When V on Mg's site in Mg2NbN3 (C2/c) is calculated with r2SCAN with HSE06 band edges (remark: further charges may be stable), the no. of unpaired e⁻ (charge +3) is 0.00, the no. of unpaired e⁻ (charge +2) is 1, the no. of unpaired e⁻ (charge +1) is 2 and the no. of unpaired e⁻ (charge -1) is 0.00.

We ran r2SCAN+rVV10 on 38.5Al$_2$O$_3$·51.9TiO$_2$·9.6Ta$_2$O$_5$ glass (remark: a learned potential made the glass; this method failed its lab check; its conductivities tend to be low) and found that its AF thermal conductivity at 600 K is 1.37 W/m-K.

When a slab cut parallel to the (11$\bar{2}$0) plane of NiF$_3$ (about 10 Å thick, with Cl for the outermost F) is calculated with DFT-PBEsol (remark: doubtful: the gap is so narrow that the bands may be crossed or inverted), the computed E$_{gap}$ is 0.02 eV.

We ran r2SCAN + spin-orbit coupling on electrons as charge carriers in Ba$_2$GeSe$_4$ (P2$_1$/m) and found that its absolute Seebeck coefficient S(T = 300 K) at doping level N = 1e+18 cm⁻³ is -442 μV/K, its absolute Seebeck coefficient S(T = 300 K) at doping level N = 1e+19 cm⁻³ is -255 μV/K, its absolute Seebeck coefficient S(T = 300 K) at doping level N = 1e+20 cm⁻³ is -120 μV/K and its absolute Seebeck coefficient S(T = 300 K) at doping level N = 1e+21 cm⁻³ is -25 μV/K.

We ran hybrid DFT (HSE06) on ordered CdSe$_{0.8}$Te$_{0.2}$ (I4/mmm) (on the lattice of Sn5Se4Te) and found that its computed E$_{gap}$ is 0.00 eV. Experiment gives CdSe0.8Te0.2 (alloy, P63mc) a band gap of 1.56 eV (film, optical absorption).

We ran DFT-PBEsol on Sr$_2$Pt$_2$Si$_5$Ge (Amm2) and found that its DOS within ~0.4 eV of E$_F$ is 0.299 states/eV per atom, its highest zone-center phonon frequency of the computed cell is 404.5 cm⁻¹ and its mixing energy relative to SrPtGe$_3$ and SrPtSi$_3$ in the I4mm structure is 1.390 meV atom⁻¹.

When InS (Pnnm) (+3% uniaxial strain along [100], other dimensions held) is calculated with DD-RSH-CAM, the computed smallest valence-to-conduction band gap at the same k-point is 2.786 eV. When unstrained InS (orthorhombic, Pnnm) is measured, the smallest direct gap is 2.58 eV (single crystal, 10 K, optical absorption).

When Ti6Al2O (P-3m1) is calculated with DFT (r2SCAN), the volume-specific absorption cross-section σ$_{abs}$/V of a small sphere in H₂O (400–700 nm) is 15 μm²/μm³ and the volume-specific absorption cross-section σ$_{abs}$/V of a small sphere in H₂O (700–1350 nm) is 4.7 μm²/μm³.